1. BaLaB<sub>2</sub>O<sub>6</sub> (C2/c, No. 15): r²SCAN shear modulus 20.1 GPa, Young's modulus 55.3 GPa, Poisson ratio 0.38, density 4.47 g/cm³, hydrostatic bulk modulus 73.7 GPa, universal anisotropy index 3.1
2. Sn<sub>15</sub>AuCsTe<sub>15</sub> (P1, No. 1): r²SCAN+rVV10 density 6.47 g/cm³, cohesive energy 3.23 eV/atom
3. AgFeCa<sub>2</sub>O<sub>6</sub> (R-3, No. 148), at the lattice parameters of Sr<sub>2</sub>FeAgO<sub>6</sub>: CHGNet 0.3.0 (machine-learned potential) lowest optical phonon at the zone centre (negative if imaginary) 69.95 cm⁻¹
4. C4H4N8O2 (P21/c), at 6 GPa: HSE06+D3(BJ) (remark: without LO-TO splitting) highest zone-center phonon frequency 3394 cm-1
5. Co2PtNi2Al5, (101) film, about 8 Å thick (on the ordered crystal's own axes), with Cu for the outermost Al: r²SCAN computed band gap 0.00 eV
6. La<sub>3</sub>O<sub>3</sub>S (R-3, No. 148): r²SCAN computed least direct gap 0.55 eV
7. P (R-3m, No. 166): LDA lowest optical phonon at the zone centre (negative if imaginary) 50.13 cm⁻¹
8. SnS (P2<sub>1</sub>2<sub>1</sub>2<sub>1</sub>, No. 19): r²SCAN+rVV10 energy above hull 24 meV/atom, cohesive energy 3.77 eV/atom, density 4.94 g/cm³, formation energy with spin-orbit coupling -0.488 eV/atom; vs experiment: SnS (Pnma): cohesive energy = 682 kJ/mol (heats of formation), formation enthalpy = -100 kJ/mol, or -0.5182 eV/atom (298 K); SnS (orthorhombic, Pnma): density = 5.22 g/cm³ (298 K)
9. MgSc<sub>2</sub>O<sub>4</sub> (R3m, No. 160): GGA-PBEsol mean electron effective mass 0.81 m_e
10. SnS2 (P42/nmc): rev-vdW-DF2 volume 25.8 Å³/atom
11. BiTlTe<sub>2</sub> (R-3m, No. 166), hole-type charge carriers: r²SCAN+SOC (remark: The undoped crystal's own electrons and holes change the coefficient by 10 μV/K or more up to 10¹⁹ per cm³ at 300 K, up to 10¹⁹ at 600 K and up to 10²⁰ at 900 K, and the second set's often at heavier doping and lower temperature too. Those values, of which some even have their sign reversed, hang on the gap, and on giving electrons and holes the same relaxation time. r2SCAN usually makes a gap too narrow. HSE06 gives these bands a gap of 0.05 eV) highest power factor over relaxation time (300 K) 14 ×10¹⁰ W/(m K² s), highest power factor over relaxation time (600 K) 50 ×10¹⁰ W/(m K² s), highest power factor over relaxation time (900 K) 93 ×10¹⁰ W/(m K² s)
12. AuY<sub>2</sub>O<sub>4</sub> (I4/mmm, No. 139): r²SCAN states at the Fermi level per eV per atom of its element (Y 4d) 0.003, states at the Fermi level per eV per atom of its element (Au 5d) 0.18, states at the Fermi level per eV per atom of its element (O 2p) 0.033
13. NiPdTe3 (Pm): r²SCAN colour CIELAB (L*) 84, colour CIELAB (a*) 1, colour CIELAB (b*) 4, colour CIELAB (C*) 4
14. ordered inverse spinel SnZn<sub>2</sub>O<sub>4</sub> (P4<sub>1</sub>22, No. 91), interstitial oxygen (O<sub>i</sub>): r²SCAN with HSE06 band edges (remark: further charges may be stable) unpaired electrons (charge +1) 1, unpaired electrons (charge 0) 0.00, unpaired electrons (charge -2) 0.00
15. CaBa<sub>2</sub>Si<sub>2</sub>O<sub>6</sub> (R-3m, No. 166): r²SCAN distance to the next valence band 1.32 eV
16. Y<sub>2</sub>Ge<sub>2</sub>O<sub>7</sub> (P2<sub>1</sub>/c, No. 14): r²SCAN volume 14.0 Å³/atom; vs experiment: Y2Ge2O7 (P41212): volume = 13.02 Å³/atom (diffraction)
17. MoP(0001)/Ta(110), lattice match 2: r²SCAN+rVV10 work of separation 5.44 J/m², shortest distance across 2.54 Å, contact potential -0.735 eV
18. Ta4SiC2 (Cmcm), (001) surface, ending in half a plane of TaSi over Ta: r²SCAN surface energy 2.61 J/m2
19. SmAu4Si2 (Cmmm), (150) slab: r²SCAN surface energy 0.98 J/m2
20. Ba2BePuS5 (Cmc21): r²SCAN+rVV10 shifted to the HSE06 gap refractive index at 589 nm (along a) 2.63, refractive index at 589 nm (along b) 2.61, refractive index at 589 nm (along c) 2.40
21. La<sub>2</sub>MgBaO<sub>5</sub> (Immm, No. 71), neutral oxygen vacancy (V<sub>O</sub>) (6-fold site), supercell size: 45 atoms: PBEsol+D3(BJ) net spin moment of the cell 0.000 μB, largest spin moment on one atom 0.000 μB
22. Ga<sub>4</sub>Au<sub>3</sub>PdSr<sub>2</sub> (P-4m2, No. 115): r²SCAN permittivity at 633 nm (ε1) -13, permittivity at 633 nm (ε2) 16
23. ordered Hg<sub>0.5</sub>Mg<sub>0.25</sub>Zn<sub>0.25</sub>Se (C2, No. 5): GGA-PBEsol computed band gap 0.36 eV
24. GaTi<sub>4</sub>GeN<sub>2</sub>(11-20) slab (P-6m2, No. 187), 7.5 Å slab: PET-OMAD-S (machine-learned potential) surface energy 2.21 J/m2
25. Mg6AuGa2 (Immm): r²SCAN mean Bader charge (Mg) 1.46 e, mean Bader charge (Au) -2.98 e, mean Bader charge (Ga) -2.88 e
26. AlCrB (Cmcm, No. 63): r²SCAN mean interband ε2 from 800 to 2500 nm 14
27. monoclinic Al<sub>2</sub>O<sub>3</sub>(100) on LiRhO<sub>2</sub>(10-14): r²SCAN+rVV10 with HSE06 band edges valence offset (film less substrate) -1.93 eV, conduction offset (film less substrate) 1.32 eV
28. Ga<sub>2</sub>RuMnGd (I-4m2, No. 119): PET-OMat-S (machine-learned potential) elastic constant C11 95.76 GPa, elastic constant C12 103.9 GPa, elastic constant C13 79.00 GPa, elastic constant C33 133.8 GPa, elastic constant C44 40.47 GPa
29. RhW<sub>3</sub>Ta<sub>4</sub> (Pmmm, No. 47): r²SCAN computed band gap 0.00 eV
30. CsCdZnCl5 (C2/c): r²SCAN+SOC valence spin splitting 0.00 meV, valence spin splitting coefficient α 0.00 eV Å, conduction spin splitting 0.00 meV, conduction spin splitting coefficient α 0.00 eV Å
31. Ho<sub>4</sub>BaSi<sub>5</sub>O<sub>17</sub> (P2<sub>1</sub>/m, No. 11): r²SCAN electrons per atom (filled shells, O 2p) 5.1, band centre from the valence band top (filled shells, O 2p) -2.24 eV
32. ordered Sc<sub>2</sub>In<sub>0.5</sub>Ga<sub>0.5</sub>N (P-6m2, No. 187), neutral antisite gallium on the nitrogen sublattice (Ga<sub>N</sub>), supercell size: 32 atoms: r²SCAN mean outward shift of the defect site's first shell of neighbours 0.213 Å, largest shift of a host atom 0.235 Å